Computed values

## TlH$_{3}$As$_{4}$O$_{12}$ in P1, triclinic
DFT (r2SCAN) results
elastic constant C$_{11}$: 110 GPa
elastic constant C$_{12}$: 12.2 GPa
elastic constant C$_{13}$: 24.5 GPa
elastic constant C$_{22}$: 79.5 GPa
elastic constant C$_{23}$: 11.5 GPa
elastic constant C$_{33}$: 43.0 GPa

## 4H-BaMnO$_{3}$, for T = 600 K
r²SCAN+U results
κ$_{L}$,a: 3.3 W/(m K)
κ$_{L}$ along b: 3.3 W/(m K)
lattice thermal conductivity κ$_{l}$ in the c direction: 3.7 W/(m K)

## La2PtAg3 in Pmm2
DFT (r2SCAN) results
atomic volume: 24.2 Å^3/atom

## Cs$_{2}$NbSeBr$_{5}$ in I4mm, tetragonal
r²SCAN+rVV10 results
Cs 5p electron count per atom (filled states): 6.0
DOS-weighted average of E − E$_{VBM}$ over occupied Cs 5p states: -6.93 eV
Nb 4d electron count per atom (filled states): 3.7
Se 4p electron count per atom (filled states): 4.4
DOS-weighted average of E − E$_{VBM}$ over occupied Se 4p states: -1.21 eV
Br 4p electron count per atom (filled states): 5.4

## C$_{5}$H$_{6}$N$_{2}$O$_{4}$ in P-1, triclinic, biaxially strained by +1% in the (010) plane
rVV10 results
atomic volume: 9.4 Å^3/atom
experiment: unstrained C5H6N2O4 (P-1): volume 9.88 Å³/atom (293 K, diffraction)

## SrRhGeN in P4/nmm, tetragonal, (101)-oriented surface, top layer Sr, then Rh
DFT (r2SCAN) results
work function φ: 2.80 eV

## R-3m Sb2Te3(0001) on P21/m HfS3(001), fit 2
r²SCAN+rVV10 with HSE06 band edges results
valence band offset (film relative to the substrate): 1.72 eV
conduction band offset (film relative to the substrate): -0.00838 eV

## NbPd$_{4}$Au$_{3}$ in I4/mmm, tetragonal
DFT (r2SCAN) results
computed E$_{g}$^SOC: 0.00 eV

## Sc$_{3}$MnIn$_{2}$ in P4/mmm, tetragonal
DFT (PBEsol) results
transverse acoustic velocity v$_{T}$ in polycrystalline form: 2.670 km/s
Debye temperature from elastic wave velocities: 329.6 K

## Y$_{3}$Ag$_{2}$ in Cmmm, orthorhombic
PET-OMAD-S (machine-learned potential) results
softest optical mode frequency at q = 0 (negative if unstable): 58.67 1/cm

## Ni2AuSn2Sb2 in R-3m
DFT (r2SCAN) results
E$_{f}$: -0.13 eV atom⁻¹

## Na$_{2}$PbPaCl$_{8}$ in P2/m, monoclinic
r²SCAN+rVV10 results
energy separation to the next valence band of the same spin: 1.37 eV
energy distance to the opposite-spin VBM: 1.38 eV

## CaSnTeO$_{6}$ in P-31c, trigonal
DFT (r2SCAN) results
Te 5p electron count per atom (filled states): 1.2
DOS-weighted average of E − E$_{VBM}$ over occupied Te 5p states: -4.81 eV
O 2p electron count per atom (filled states): 5.1
DOS-weighted average of E − E$_{VBM}$ over occupied O 2p states: -1.97 eV

## AgCu$_{2}$Sc$_{3}$Se$_{6}$ in P31m, trigonal
DFT (r2SCAN) results
E$_{f}$: -1.26 eV atom⁻¹

## Ti$_{6}$CrGa$_{2}$ in P-62m, hexagonal
DFT (r2SCAN) results
N_3d(E$_{F}$) of Ti in states/(eV·Ti atom): 0.71
N_3d(E$_{F}$) of Cr in states/(eV·Cr atom): 0.20
N_4s(E$_{F}$) of Ga in states/(eV·Ga atom): 0.011
N_4p(E$_{F}$) of Ga in states/(eV·Ga atom): 0.20

## MgCdO2 in R-3m, at 300 K
DFT (r2SCAN) results
κ$_{L}$,a: 9.1 W/(m K)
κ$_{L}$ along b: 9.1 W/(m K)
lattice thermal conductivity κ$_{l}$ in the c direction: 8.1 W/(m K)

## Sr2Hf3O8 in C2/m, Sr on Hf's site, site 4h at 0 0.26 0.5
r²SCAN with HSE06 band edges results
zero-phonon energy for electron capture at a centre of charge -1: 4.23 eV
relaxation energy for electron capture in charge state -1: 1.28 eV
average phonon energy ⟨ħω⟩ for electron trapping at a defect of charge -1: 46 meV
Huang–Rhys factor (lower bound) for electron capture in the -1 charge state: 27.7
classical ΔE$_{b}$ for nonradiative electron capture at charge -1: 1.70 eV
vertical emission energy for radiative electron capture by the -1 state: 2.95 eV

## Be$_{2}$GeO$_{4}$ in Pnma, orthorhombic
DFT (r2SCAN) results
shear modulus: 84 GPa
elastic modulus: 211 GPa

## LiPtF$_{6}$ in P-31c, trigonal
DFT (r2SCAN) results
E$_{coh}$ with spin-orbit coupling: 3.42 eV atom⁻¹

## Ba3FeRu2O9 in P63mc
hybrid DFT (HSE06) results
magnitude of the largest Fe magnetic moment within atomic spheres: 3.91 μB
magnitude of the largest Ru magnetic moment within atomic spheres: 1.47 μB
magnitude of the largest O magnetic moment within atomic spheres: 0.23 μB

## YSc3O6 in Ia-3, electrons
r²SCAN+SOC results
thermopower at 300 K for a doping level of 1e+18 cm⁻³: -503 μV K⁻¹
thermopower at 300 K for a doping level of 1e+19 cm⁻³: -307 μV K⁻¹
thermopower at 300 K for a doping level of 1e+20 cm⁻³: -131 μV K⁻¹
thermopower at 300 K for a doping level of 1e+21 cm⁻³: -36 μV K⁻¹

## PdPt$_{2}$Bi in Imma, orthorhombic
DFT (r2SCAN) results
CIELAB lightness L*: 82
colour parameter a*: 1
colour coordinate b*: 0.00
chroma C*: 1

## LaPaN$_{2}$Te in I4mm, tetragonal, for T = 300 K
DFT (r2SCAN) results
intragranular κ$_{lat}$ along the a axis (grain size 100 nm): 8.6 W/(m K)
lattice thermal conductivity along the b axis within a single 100 nm grain: 8.6 W/(m K)
κ$_{L}$ along c in a single 100 nm grain: 1.4 W/(m K)

## Sr$_{3}$CuTa$_{2}$O$_{9}$ in C2/m, monoclinic
r²SCAN+U results
Ta quadrupolar coupling constant C$_{Q}$ (absolute value): 276 MHz
highest-frequency Ta NQR line: 57.2 MHz

## Ti3VPd12 in P4/mmm
DFT (r2SCAN) results
on-site magnetic moment m_V: 1.87 μB

## Na$_{4}$Ag$_{3}$Br$_{8}$ in C2/m, monoclinic
r²SCAN+rVV10 results
E$_{f}$: -1.11 eV atom⁻¹

## Co$_{3}$CuAl$_{2}$ in P4mm, tetragonal, (001) biaxial strain, ε$_{∥}$ = +3%, ε$_{⊥}$ = 0
MACE-MPA-0 (machine-learned potential) results
softest optical mode frequency at q = 0 (negative if unstable): 109.5 1/cm

## sapphire (Al$_{2}$O$_{3}$), pair made of Si substituting for Al and the H interstitial (Si$_\text{Al}$–H$_\text{i}$)
hybrid DFT (HSE06) results
E$_{b}$ ((Si$_\text{Al}$-H$_\text{i}$)$^{••}$ formed from Si$_\text{Al}^{•}$ + H$_\text{i}^{•}$, positive = bound): -0.37 eV
E$_{b}$ ((Si$_\text{Al}$-H$_\text{i}$)$^{×}$ formed from Si$_\text{Al}^{•}$ + H$_\text{i}$′, positive = bound): 0.54 eV
E$_{b}$ ((Si$_\text{Al}$-H$_\text{i}$)′ formed from Si$_\text{Al}^{×}$ + H$_\text{i}$′, positive = bound): 1.74 eV

## SrPb4Se5 in I4/mmm, temperature: 600, bands: hse06, carriers: electrons, doping: 19
r²SCAN's bands fitted to HSE06's (with spin-orbit coupling) results
input bandgap (HSE06+SOC): 0.55 eV

## Y6ZrS8 in Fm-3m
DFT (r2SCAN) results
shear modulus: 50.3 GPa
elastic modulus: 127 GPa
lateral contraction ratio ν: 0.26
density: 4.45 g/cm³
bulk modulus −V(∂P/∂V): 88.8 GPa
universal anisotropy index A^U: 1.6

## AgCu$_{2}$SiSe$_{4}$ in I-42m, tetragonal
DFT (r2SCAN) results
EFG V$_{zz}$ (Ag): 4.94 ×10²¹ V/m²
Ag-site field-gradient asymmetry parameter: 0.00
EFG V$_{zz}$ (Cu): -0.36 ×10²¹ V/m²
Cu-site field-gradient asymmetry parameter: 0.00
Cu quadrupolar coupling constant C$_{Q}$ (absolute value): 1.91 MHz
highest-frequency Cu NQR line: 0.953 MHz

## Pd$_{8}$Sb$_{2}$Te in C2/m, monoclinic
DFT (r2SCAN) results
DOS at the Fermi level: 0.38 per eV per atom